Computed values

## Mg1 Rh4 Ti1 Zn2 [P4/mmm], shear strain of +3.6% between the [100] and [001] directions
SCAN results
N(E) within ~0.2 eV of EF: 0.351 states/eV per atom

## Ge1 Rh1 Sc1 [P6̄2m], (0001)-oriented surface, terminated by Rh₃Ge₂ over Sc₃Ge
r²SCAN results
vacuum work function: 4.75 eV

## amorphous Ti₃₂Zr₂₆W₂₄B₁₈ (at.%)
r²SCAN results
remark: a learned potential made the glass; this method failed its lab check
total thermal conductivity κ at 300 K: 4.65 W m⁻¹ K⁻¹
κel(300 K): 4.15 W m⁻¹ K⁻¹
phonon thermal conductivity at 300 K: 0.50 W m⁻¹ K⁻¹

## Ge4 Ir1 La2 Pd3 [P4̄m2]
r²SCAN results
B0: 124 GPa

## CsCl-type PdIn, [111] axis strained by +2.25%, remaining dimensions unchanged
LDA+SOC results
lowest optical phonon frequency at Γ (imaginary shown as negative): 127.2 cm-1

## Cu2As [Fm-3m]
HSE06 results
N(E) within ~0.2 eV of EF: 0.309 states/eV per atom
average vF: 10.26 10⁵ m/s

## gallium antimonide [P4₂/mnm]
HSE06 results
lowest optical phonon frequency at Γ (imaginary shown as negative): 14.31 cm-1

## P1 Pt6 Y2 [R3̄m]
r²SCAN results
theoretical energy band gap: 0.00 eV

## YTa7O19 [P-6c2]
HSE06 results
theoretical min. direct gap: 4.834 eV

## Cs1 Ni1 Se3 Th1 [P1̄]
r2SCAN+rVV10 results
hull distance: 48 meV per atom
cohesive energy per atom: 4.81 eV/atom
theoretical density: 5.85 g/cm^3
spin-orbit-corrected formation energy per atom: -1.452 eV/atom

## SrMoO₄(112)/RbTmO₂(101̄4) stack
r2SCAN+rVV10 with HSE06 band edges results
remark: 4f levels left out
VBO (SrMoO₄ − RbTmO₂): -1.57 eV
CBO (SrMoO₄ − RbTmO₂): -1.50 eV

## Ca2C3 [Fdd2]
r²SCAN results
hull distance: 143 meV per atom
cohesive energy per atom: 5.54 eV/atom
theoretical density: 2.40 g/cm^3

## Ba1 Cr1 S2 [P4/nmm]
r²SCAN results
elastic tensor component C11: 99.4 GPa
elastic tensor component C12: 61.3 GPa
elastic tensor component C13: 20.5 GPa
elastic tensor component C33: 104 GPa
elastic tensor component C44: 17.2 GPa
elastic tensor component C66: 47.7 GPa

## Y₃Ge₅/Ga₂AsSb(110) interface
r²SCAN results
interface energy per unit area: -0.23 J m⁻²

## antimony telluride [P6₃mc], temperature: 600, bands: hse06, carriers: holes, doping: 19
derived from AMSET without the carriers' screening of phonons (r2SCAN's bands fitted to HSE06's, with spin-orbit coupling), and from the phonons' Boltzmann equation (r2SCAN+rVV10) results
figure of merit zT at 600 K and optimal hole doping, with κl scaled from its 300 K value: 0.28

## Ag2O3 [Fdd2], N on O's site, site 16b at 0.02 0.33 0.12, in equilibrium with the phases into which the crystal would decompose
r2SCAN with HSE06 band edges results
formation energy with the Fermi level at midgap: 4.32 eV

## K2 Pm1 S4 Sm1 [P2/m]
r2SCAN+rVV10 results
energy separation between the two highest valence bands: 0.00 eV

## Cr1 Fe1 Zr1 [Amm2]
r²SCAN results
Zr 4d projected DOS at the Fermi level (states/eV per Zr atom): 0.89
Cr 3d projected DOS at the Fermi level (states/eV per Cr atom): 0.77
Fe 3d projected DOS at the Fermi level (states/eV per Fe atom): 0.50

## ordered Cd₀.₅Zn₀.₅Se [R3m], -1% isotropic strain within the (0001) plane
HSE06 results
theoretical min. direct gap: 1.685 eV
elastic strain energy: 1.887 meV per atom
average in-plane stress (tensile positive): -1.022 GPa
expt.: unstrained Cd0.5Zn0.5Se (alloy, F-43m): band gap 2.1 eV (experimental value quoted from Adachi's 2009 compilation)

## Ag8Zn2Sn [P2/m]
r²SCAN results
CIE L*: 89
CIELAB a*: -1
CIELAB b*: 7
C*ab: 7

## As2 Ba3 O16 P4 [C2/c], Ge_As, optimal growth conditions for forming the defect
r2SCAN with HSE06 band edges results
formation energy with the Fermi level at midgap: 1.32 eV

## Br8 Na1 Pu3 [R3̄m]
HSE06 results
theoretical Eg (one spin channel): 5.68 eV

## PbLu2Br2 [R-3m]
r2SCAN+rVV10 shifted to the HSE06 gap results
long-wavelength index of refraction: 3.43
ε_inf: 11.7
real refractive index (589 nm): 2.11
birefringence Δn at long wavelengths: 0.896
birefringence (λ = 589 nm): 2.203
threshold energy for direct absorption of 1 per micrometer: 1.07 eV

## GaVO4 [I-4]
r²SCAN results
remark: signs depend on the cell's orientation
r13 Pockels coefficient: -1.42 pm/V
r41 Pockels coefficient: -1.39 pm/V
r63 Pockels coefficient: -1.10 pm/V
r51 Pockels coefficient: -0.54 pm/V

## Ag3 Mg2 O16 P5 [P2/c]
HSE06 results
theoretical energy band gap: 4.45 eV

## monoclinic zirconia, Ga_Zr
HSE06 results
remark: further charges may be stable
(+/−) charge transition level above the VBM: 1.18 eV
(+/−) charge transition level below the CBM: 4.08 eV

## RaPuF6 [R-3m]
HSE06 results
theoretical energy band gap: 3.97 eV

## LaLuO3 [R-3c]
r²SCAN results
formation energy from the elements: -3.74 eV/atom

## Al1 S2 Se3 Y6 [C2/m]
r²SCAN results
principal EFG component Vzz at the Al site: 2.46 ×10²¹ V/m²
EFG asymmetry parameter η at the Al site: 0.23
magnitude of e²qQ/h at the Al site: 8.71 MHz
max. NQR freq. (Al): 2.59 MHz
principal EFG component Vzz at the S site: 0.59 ×10²¹ V/m²
EFG asymmetry parameter η at the S site: 0.42

## Co8 N1 [Fm3̄m]
r²SCAN results
Co 3d projected DOS at the Fermi level (states/eV per Co atom): 0.77
N 2p projected DOS at the Fermi level (states/eV per N atom): 0.24

## Al2 Ca1 O10 Si3 [Cc]
r2SCAN + spin-orbit coupling results
electronic band gap at the r2SCAN+SOC level: 5.38 eV

## amorphous B₅₅C₃₃N₁₂ (at.%, ρ = 3.109 g/cm³)
r2SCAN+rVV10 results
remark: a learned potential made the glass; the glass is under strong stress
κ_min (Cahill-Pohl, 300 K): 1.9 W m⁻¹ K⁻¹
Cahill minimum lattice thermal conductivity κ_min at high temperature: 5.3 W m⁻¹ K⁻¹
longitudinal wave velocity: 14.7 km s⁻¹
transverse sound velocity: 8.76 km s⁻¹